- chalcopyrite ZnSiP2 (space group I-42d): r²SCAN+rVV10 phonon thermal conductivity κ_ph in the direction where it is highest, from the Boltzmann equation with r2SCAN at 300 K 28.81 W m⁻¹ K⁻¹, κ_L enhancement of the isotopically pure crystal over natural abundance at 300 K in r2SCAN with van der Waals interactions 3.6 %
- TaPdTe3S (space group P3m1): rVV10 E_form -0.2 eV/atom
- MnPtTi2 (space group P4/mmm, no. 123): PBEsol + SOC superconducting gap parameter Δ 0.18 meV, relative spread of SC gap values 53 %, London penetration depth λ_L 58 nm, coherence length 280 nm, γ (with electron-phonon mass enhancement) 9.5 mJ/(K² mol of formula units), D(E_F) including both spins 0.66 per eV per atom
- FRhSe (space group C2/m, no. 12): r²SCAN+rVV10 incompressibility 49 GPa
- W2MnB2 (space group Immm): DFT (r2SCAN) imaginary part of the interband dielectric function at 3 eV 16, imaginary part of the interband dielectric function at 5 eV 13
- wurtzite InSb (space group P63mc): DFT (r2SCAN) incompressibility 43 GPa; vs measured: InSb (F-43m): bulk modulus 47.3 GPa
- MgCd3O4 (space group P-43m): DFT (r2SCAN) energy separation ΔE to the next valence band 0.00 eV
- magnesia: a photodiode's simulation (drift-diffusion, with HSE06's gap and AMSET on r²SCAN's bands) bandwidth × quantum efficiency 0.00 GHz, QE at 193 nm 0.00 %
- Ba3CuGa4 (space group Pmmn): DFT (r2SCAN) V_zz(Cu) -6.81 ×10²¹ V/m², Cu-site field-gradient asymmetry parameter 0.52, modulus of the copper nuclear quadrupole coupling e²Qq/h 36.2 MHz, frequency of the uppermost Cu NQR line 18.9 MHz
- Ti5WZn2 (space group I4/mmm, no. 139): DFT-LDA E_form -0.1 eV/atom
- wurtzite AlN (space group P63mc), C on N's site next to a vacancy of N: hybrid DFT (HSE06) pairing energy (positive if bound) for Fermi level in the middle of the gap 0.77 eV, pairing energy (positive if bound) for Fermi level at the conduction band minimum -0.29 eV, pairing energy (positive if bound) for neutral defects 3.32 eV
- BaInPdSn (space group R3m, no. 160): DFT (r2SCAN) cell volume per atom 30 Å3/atom
- BiFSe2Sr(001) (space group P4/nmm, no. 129), top layer Se, then Bi: r²SCAN+rVV10 E_surf 0.3 J m⁻²
- Re(10-10) on a Sm2O2S(01-11) substrate: r²SCAN+rVV10 with HSE06 band edges (remark: this method failed a lab check: a barrier's change between two metals on one substrate; 4f levels left out) electron Schottky barrier 1.19 eV, hole Schottky barrier 2.75 eV
- phenacite (beryllium silicate): hybrid DFT (HSE06) calculated direct gap E_g^dir 7.95 eV, calculated SOC-corrected band gap 7.89 eV; vs measured: band gap 8.5 eV (single crystal, 300 K, estimate from VUV reflection and luminescence excitation spectra)
- Ca2AgSi3 (space group Fddd): DFT (r2SCAN) orbital-resolved DOS at E_F for Ca 3d (eV⁻¹ per Ca atom) 0.19, orbital-resolved DOS at E_F for Ag 4d (eV⁻¹ per Ag atom) 0.020, orbital-resolved DOS at E_F for Si 3p (eV⁻¹ per Si atom) 0.16
- BaSrZn (space group P4/mmm, no. 123): DFT (r2SCAN) ω_p 3.11 eV, root-mean-square Fermi velocity 4.56 ×10⁵ m/s, λ × ρ_0 25.1 ×10⁻¹⁶ Ω m², minimum unscreened plasma frequency 1.89 eV, maximum plasma frequency 3.56 eV, resistivity scaling figure of merit ρλ for the best axis 19.2 ×10⁻¹⁶ Ω m²
- GaInSe3(20-1) (space group Cm, no. 8): r²SCAN+rVV10 E_surf 0.5 J m⁻²
- Mg2Pb2S5Sn (space group R3m, no. 160), [0001] axis strained uniaxially by -1.2%: hybrid DFT (HSE06) calculated band-gap energy 0.8 eV
- C2La2Mg (space group I4/mmm, no. 139): DFT (PBEsol) reflectivity R(λ = 589 nm) 42.48 %, refractive index at 589 nm 2.371, imaginary refractive index (589 nm) 2.263, refractive index at 193 nm 1.688, imaginary refractive index (193 nm) 1.394
- Ca3InN (space group Pm-3m, no. 221): DFT (PBEsol) frequency of the lowest Γ-point optical mode (negative values denote imaginary frequencies) 107.2 cm^-1, conduction-electron mean free path at 300 K 5.920 nm
- BiCdHSr (space group P4/nmm, no. 129): PET-OMAD-S (machine-learned potential) C44 20.07 GPa, maximum zone-centre phonon frequency ω_max of the modelled cell 728.3 cm^-1, Hill-averaged Poisson ratio 0.284, polycrystalline longitudinal sound velocity 2.879 km s⁻¹, polycrystalline transverse sound velocity 1.582 km s⁻¹, Debye temperature Θ_D from the average sound velocity 184.7 K
- ferroelectric lithium tantalate, zinc substitutional on tantalum (Zn(Ta)), site fraction 1/8: hybrid DFT (HSE06) calculated HOMO-LUMO energy gap ΔE_HL 2.170 eV, net spin magnetic moment per cell 3 μB, maximum atom-resolved spin moment 0.821 μB
- InO6Y3 (space group Cmc2_1, no. 36), holes in the valence band: r²SCAN + SOC (PF/τ)_max (300 K) 16 ×10¹⁰ W/(m K² s), (PF/τ)_max (600 K) 22 ×10¹⁰ W/(m K² s), (PF/τ)_max (900 K) 23 ×10¹⁰ W/(m K² s)
- strontium zinc oxide (space group Pnma, no. 62), partner: Ag(001), face: (0 1 1): DFT (r2SCAN) r2SCAN work of adhesion to Ag(001) 0.98 J m⁻², adhesion-to-cohesion ratio for contact with silver (001) at the r²SCAN level 0.49
- C4N4TaZr7 (space group Pm, no. 6), hafnium substitutional on zirconium (Hf(Zr)) (site 5 of 7), 7.14% Hf doping: DFT (r2SCAN) average DOS within approximately ±0.4 eV of the Fermi level 0.289 states/eV per atom
- bismuth iodide (space group P-31m, no. 162), holes in the valence band: HSE06 + SOC absolute Seebeck coefficient S(T = 300 K) at doping level N = 1e+18 cm⁻³ 575 μV/K, absolute Seebeck coefficient S(T = 300 K) at doping level N = 1e+19 cm⁻³ 380 μV/K, absolute Seebeck coefficient S(T = 300 K) at doping level N = 1e+20 cm⁻³ 211 μV/K, absolute Seebeck coefficient S(T = 300 K) at doping level N = 1e+21 cm⁻³ 83 μV/K
- C14H14N8NiO2 (space group P2_1/c, no. 14): r²SCAN+rVV10 incompressibility 16 GPa
- MgPTl (space group R-3m, no. 166): r²SCAN+rVV10 imaginary part of the interband dielectric function at 3 eV 33, imaginary part of the interband dielectric function at 5 eV 8.7
- Ga6Ir4Y (space group P-6m2, no. 187): DFT (r2SCAN) CIE L* 79, a* value 1, CIELAB b* 2, C* 2
- CoSnZn (space group Cmcm, no. 63): DFT (r2SCAN) incompressibility 111 GPa
- O16Rh3Sr8Ta (space group I-4, no. 82): DFT (r2SCAN) spin polarization of the current -74 %